Computed values

Within r2SCAN, Mg2PdGa (P21/m) is found to have a spectral width of the hyperbolic regime of 0.00 eV and an average interband ε₂ between 800 and 2500 nm of 51.
copper aluminate spinel was studied in PBE, where its formation energy from the elements equals -2.2 eV per atom. Experimentally, CuAl2O4 (Fd-3m) has a formation enthalpy of -1824 kJ/mol, or -2.701 eV/atom (powder, DSC of the reaction with CO).
Co2CrIn (Fm-3m) was studied in r2SCAN, where its bare conduction-electron plasma energy E_p equals 2.82 eV, its energy of the lowest plasmon mode equals 14.05 eV, its percentage of solar radiation absorbed by an opaque slab equals 47 %, its visible light transmittance of a 10 nm film equals 23 % and its average interband ε₂ between 800 and 2500 nm equals 30.
TcAg2Zn (#164) was studied in r2SCAN (remark: the magnetic order is undecided), where its highest magnetic moment on any atom equals 0.20 Bohr magnetons, its magnetization equals 0.02 T, its Fermi-level spin polarization magnitude equals 6 % and its energy by which FM order is favored over the best competing order equals 1 meV per magnetic atom.
Pnma LaInO3(100) on Pca21 Bi2MoO6(100) was studied in r²SCAN+rVV10, where its work of separation equals 1.53 J/m2, its shortest nearest-neighbor distance across the interface equals 2.06 angstrom and its interfacial dipole energy equals -0.83 eV.
Ge2SeS (#11) was studied in r²SCAN+rVV10, where its u_rms(S) along a at 298 K equals 0.125 angstrom, its root-mean-square displacement of sulfur atoms along b at 298 K equals 0.103 angstrom and its r.m.s. amplitude of thermal vibration of S along the c-axis at T = 298 K equals 0.114 angstrom.
Ti2Pd2GeSi (#160) was studied in PET-OMat-S (machine-learned potential), where its lowest q = 0 optical phonon frequency ν_opt (minus sign if imaginary) equals 97.67 1/cm, its lattice thermal conductivity at 300 K, averaged over x, y and z equals 21.29 W/mK, its κ_lat ⊥ c at 300 K equals 21.85 W/mK, its lattice thermal conductivity in the c direction at 300 K equals 20.17 W/mK and its average lattice thermal conductivity of the isotopically pure crystal at 300 K equals 22.65 W/mK.
Within r2SCAN, ScCuAg2 (I-4m2) is found to have a second-order elastic constant C11 of 132 GPa, a second-order elastic constant C12 of 86.1 GPa, a second-order elastic constant C13 of 94.6 GPa, a second-order elastic constant C33 of 135 GPa, a second-order elastic constant C44 of 64.4 GPa and a second-order elastic constant C66 of 45.4 GPa.
C6H17SbN2O5 (#2) was studied in rVV10, where its incompressibility equals 16 GPa.
Sc3Co6Si2 (#229) was studied in r2SCAN, where its interstitial electron count per f.u. equals 0.27.
Within r2SCAN, Ba2MgPt4Ga3 (#115) is found to have an ε_1 at 633 nm of -4.9 and an ε_2 at 633 nm of 15.
TbDyO2Se (#156) was studied in r2SCAN (remark: 4f levels left out), where its computed VBM–CBM gap equals 2.5 eV.
Within r2SCAN, LaRu2Ga2 (I4/mmm) is found to have a 5d-projected electron count per La site in the occupied bands of 1.9, a DOS-weighted average of E − E_F over occupied La 5d states of -2.35 eV, a 4f-projected electron count per La site in the occupied bands of 0.2, a DOS-weighted average of E − E_F over occupied La 4f states of -1.38 eV, a 4d-projected electron count per Ru site in the occupied bands of 7.5 and a DOS-weighted average of E − E_F over occupied Ru 4d states of -1.58 eV.
TiNbRu (Cmcm) was studied in r2SCAN (remark: metallic, and in good metals electrons carry most of the heat), where its B/G ratio equals 2.03, its longitudinal elastic wave velocity (v_l) equals 6.34 km s⁻¹, its speed of sound (transverse waves) equals 3.46 km s⁻¹, its average sound speed v_avg equals 3.86 km s⁻¹, its characteristic Debye temperature Θ equals 458 K and its minimum lattice thermal conductivity κ_min equals 1.2 W/mK.
Within r2SCAN, La2Sc3Rh2 (#12) is found to have a computed VBM–CBM gap of 0.0 eV.
ZnMnN (#160) was studied in r2SCAN, where its Fermi-level DOS projected onto Zn 3d orbitals (per eV per Zn atom) equals 0.012, its Fermi-level DOS projected onto Mn 3d orbitals (per eV per Mn atom) equals 0.51 and its Fermi-level DOS projected onto N 2p orbitals (per eV per N atom) equals 0.19.
PtIr3Ge2 (#187) was studied in PBEsol, where its density of electronic states g(E) within roughly 0.2 eV on either side of the Fermi level equals 0.398 states/eV per atom.
Within a hybrid's calculation of manganese's light (HSE06 ΔSCF on r²SCAN+U's structure, scaled to measurement), titanite-type CaAlTaO5 is found to have a photon energy of Mn(II) emission of 2.078 eV.
an a-Be0.9Lu0.1O0.64N0.27/GaN stack was studied in r²SCAN with hybrid band edges (remark: a learned potential made the glass), where its valence-band edge of GaN above that of Be0.9Lu0.1O0.64N0.27 equals 0.454 eV.
Mg5Ir (#12) was studied in r2SCAN, where its interstitial electron count per f.u. equals 0.16.
RbBeGaBr4 (P21/m) was studied in r²SCAN+rVV10, where its conduction-band density-of-states effective mass equals 1.1 mₑ, its effective conduction band density of states (300 K) equals 3e+19 cm^-3, its energy separation between the two lowest conduction bands equals 0.08 eV, its m_h equals 1.4 mₑ, its m_h* (DOS) equals 2.6 mₑ and its valence band effective density of states N_v at 300 K equals 1e+20 cm^-3.
KTP-type rubidium titanyl phosphate was studied in r²SCAN+rVV10, where its incompressibility equals 93 GPa.
CsZn2Br5 (#11) was studied in r²SCAN+rVV10, where its E above hull equals 49 meV atom⁻¹, its cohesive energy equals 2.70 eV per atom and its crystal density equals 4.31 g/cm^3.
Ag3TeSe3Cl (R3m) was studied in LDA, where its computed VBM–CBM gap equals 0.7 eV.